First-principles data

compound	symmetry	case	expt.	functional	result
Sc<sub>3</sub>Zr<sub>3</sub>MnBi<sub>2</sub>	P-62m	-	-	r²SCAN	magnitude of the Zr spin magnetic moment with spin-orbit coupling 0.15 μ_B; magnitude of the Mn spin magnetic moment with spin-orbit coupling 2.99 μ_B
BaSc<sub>2</sub>Te<sub>4</sub>	Pnma	-	-	r²SCAN+rVV10	EFG V<sub>zz</sub> (Ba) 2.74 ×10²¹ V/m²; EFG asymmetry parameter η at the Ba site 0.33; modulus of the barium nuclear quadrupole coupling e²Qq/h 15.6 MHz; highest-frequency Ba NQR line 7.95 MHz
Se	Cmme	-	Se (P21/c): volume 30.28 Å³/atom (diffraction)	optB88-vdW	mean atomic volume 30.8 Å³ per atom
ordered Sn<sub>0.25</sub>Ge<sub>0.75</sub>	R3m	(0001) biaxial strain, ε = +0.5%	-	r²SCAN	mean atomic volume 26.0 Å³ per atom